First-principles data

r²SCAN with HSE06 band edges gives a Zr dopant on a Sc site (Zr<sub>Sc</sub>) in monoclinic wolframite ScNbO<sub>4</sub> (growth conditions most conducive to defect formation) (remark: further charges may be stable) a formation energy with Fermi level at valence band top (charge +1) of -3.93 eV. In experiments on NbRh3 (Pm-3m), the volume is 14.43 Å³/atom (diffraction). PBEsol gives NbRh3 (space group Pm-3m) a volume of 14 Å³/atom. r2SCAN predicts that tetragonal Ti<sub>5</sub>Ru<sub>4</sub>Zn (space group P4/mmm, #123) has a resistivity at 300 K (a) of 13 μΩ cm and a resistivity at 300 K (c) of 33 μΩ cm. HSE06 gives rhombohedral GaAlSb<sub>2</sub> (space group R3m, #160) (+2.4% biaxial strain in (0001), no Poisson relaxation) a theoretical smallest direct gap of 0.505 eV. HSE06 predicts that tetragonal Ta<sub>2</sub>CuAl<sub>5</sub> (space group P4/mmm, #123) (keeping the Mo<sub>2</sub>CuAl<sub>5</sub> lattice) has a theoretical band gap of 0.0 eV. r²SCAN+rVV10 with HSE06 band edges predicts that BaZnO<sub>2</sub> (01-12) (P3<sub>1</sub>21) on a Ba<sub>3</sub>In<sub>2</sub>O<sub>6</sub> (001) (I4/mmm) substrate has a valence offset (film less substrate) of 0.31 eV and a conduction offset (film less substrate) of 2.17 eV. r2SCAN predicts that RuO(PO4) (space group C2/c) has a largest spin moment within a sphere of 1.20 μB and a best other order less best altermagnet of -14 meV per magnetic atom. PBEsol+DMFT predicts that a Ge dopant on a Fe site (Ge<sub>Fe</sub>) (next to 8 Fe) in D03 Fe<sub>3</sub>Ga (space group Fm-3m, #225) (doped with 4.17% germanium) has a largest lasting moment of a d shell in the paramagnet of 2.272 μB and a largest instantaneous moment of a d shell of 2.573 μB. r2SCAN gives LaSc2Mg (space group P4mm) a net moment of 0.4 μB/atom. r2SCAN gives Cs4H4TeS3 (space group Cm) (on the lattice of Rb4H4TeS3) a lowest optical phonon at the zone centre (negative if imaginary) of 10.79 cm⁻¹. r²SCAN+rVV10 gives monoclinic Hg<sub>3</sub>Ga<sub>4</sub>I<sub>4</sub> (space group C2/m, #12) a nearest neighbours (Hg–Ga) of 2.84 Å, a nearest neighbours (Hg–Hg) of 3.00 Å and a nearest neighbours (Ga–I) of 3.07 Å. r2SCAN gives the cubic HfRh<sub>3</sub>B (100) surface (space group Pm-3m, #221) (outermost layer HfRh, subsurface Rh<sub>2</sub>B) a work function of 4.3 eV. r2SCAN gives orthorhombic Ca<sub>3</sub>MoN<sub>4</sub> (space group Pmn2<sub>1</sub>, #31) (remark: signs depend on the cell's orientation) an ions' part of the Pockels coefficient (r33) of 0.91 pm/V, an ions' part of the Pockels coefficient (r13) of -0.79 pm/V, an ions' part of the Pockels coefficient (r23) of -0.62 pm/V, an ions' part of the Pockels coefficient (r51) of -0.24 pm/V and an ions' part of the Pockels coefficient (r42) of 0.11 pm/V. r2SCAN gives Zr3Mn8Al (space group Cm) a log moment slope with log volume of 1.41 and a hydrostatic bulk modulus of 70.9 GPa. r²SCAN+rVV10 and r²SCAN gives orthorhombic Ba<sub>5</sub>Te<sub>4</sub>Se (space group Immm, #71) a hole Frohlich coupling of 2.15, a hole polaron binding of 39 meV, a hole polaron mass of 0.79 m_e and a mean longitudinal polar phonon of 18 meV. r2SCAN predicts that orthorhombic Pr<sub>2</sub>Pd<sub>3</sub>Ge<sub>5</sub> (space group Ibam, #72) has a states at the Fermi level per eV per atom of its element (Pr 5d) of 0.34, a states at the Fermi level per eV per atom of its element (Pd 4d) of 0.22, a states at the Fermi level per eV per atom of its element (Ge 4s) of 0.068 and a states at the Fermi level per eV per atom of its element (Ge 4p) of 0.23.